Simulation summary

r2SCAN predicts that iron digermanide (space group Fm-3m) has a V/N of 16 Å3/atom.

r2SCAN gives the hafnium tin oxide HfSnO4 (space group Cmmm) a V/N of 12 Å3/atom.

rev-vdW-DF2 predicts that CS14 (space group R-3m) (at 1 GPa) has a V/N of 23 Å3/atom. In the lab, CS14 (R-3m) at ambient pressure shows a volume of 25.30 Å³/atom (diffraction).

r2SCAN+rVV10 gives C14H22N8O12 (space group P-1) a V/N of 9 Å3/atom.